When orthorhombic potassium magnesium indium antimonide (KMgInSb₂) [#26] is calculated with hybrid DFT (HSE06), the calculated Eg^dir is 0.60 eV.
When tetragonal ordered Ti₀.₅Zr₀.₅C [#141] is calculated with WC, the density of states within about 0.2 eV of the Fermi energy is 0.151 states/eV per atom.
When K2Na3Cd5O5F5 [P4mm] is calculated with DFT (r2SCAN), the theoretical density is 5.32 g/cm³, the E_hull (compound itself excluded from the hull) is 64 meV per atom and the cohesion energy is 3.48 eV per atom.
When rhombohedral ThNF [#166] is calculated with DFT (r2SCAN), the formation enthalpy is -3.13 eV per atom.
As measured, LaAlO3 (R-3c) has a volume of 11.05 Å³/atom (diffraction). When rhombohedral LaAlO₃ [#167] is calculated with SevenNet-l3i5 (machine-learned potential), the cell volume per atom is 11.1 Å³/atom.
When orthorhombic copper zinc gallium selenide (CuZn₂GaSe₄) [#31] is calculated with r2SCAN+rVV10, the formation enthalpy is -0.68 eV per atom.
When a sheet of W2SSe3 [P2/m] (2 layers) is calculated with PBE+D3(BJ), the cleavage energy is 0.61 J/m².
When rhombohedral ordered PtSb₁.₂₅As₀.₇₅ [#146] is calculated with DFT (r2SCAN), the calculated bandgap is 0.00 eV.
When cubic Ru-Cu-Al compound RuCuAl₂ [#225] is calculated with DFT (r2SCAN), the theoretical density is 6.94 g/cm³, the cohesion energy is 4.82 eV per atom and the D(EF) is 0.37 per eV per atom.
We ran SevenNet-0 (machine-learned potential) on the (11-20) surface of InBP2 [P3m1] (7.3 Å film) and found that its γ_surf is -0.09 J/m².
When RbAuI2Br2 [P21/c] is calculated with r2SCAN+rVV10, the conduction-band density of states effective mass is 2.91 m₀, the effective electron mass mn* in the direction of lowest mass is 1.52 m₀, the electron effective mass in the heaviest direction is 5.52 m₀, the splitting between the lowest and next conduction bands at the conduction band minimum is 0.60 eV, the hole DOS mass is 6.44 m₀ and the lowest hole effective mass in any crystal direction is 0.43 m₀.
We ran rSCAN on a 2D form of GeBiSbS₄ (two layers, parallel, S over S) (remark: doubtful) and found that its work function is 6.33 eV.